| Compound | Space group | Functional | Result | lab value |
|---|---|---|---|---|
| TiSe | P-6m2 | DFT (r2SCAN) | V/N 17.1 Å³/atom | TiSe (P63/mmc): volume = 17.06 Å³/atom (diffraction) |
| RbS3Cl | R3m | SevenNet-l3i5 (machine-learned potential) | second-order elastic constant C11 -11.40 GPa; second-order elastic constant C12 34.64 GPa; second-order elastic constant C13 9.08 GPa; second-order elastic constant C33 22.68 GPa; second-order elastic constant C44 -0.93 GPa | - |